DFT results

In the lab, LaVOSe2 (C2/m) shows a volume of 19.20 Å³/atom (293 K, diffraction). With r2SCAN meta-GGA, we obtain for LaVOSe2 (space group C2/m) a volume of 19.4 Å³ per atom. Calculations on Rb$_2$SnAs$_2$ (space group Ibam, no. 72) with r2SCAN+rVV10 yield a density of 4.07 g/cm³, an energy above competing phases of -21 meV/atom and a cohesive energy of 2.80 eV/atom.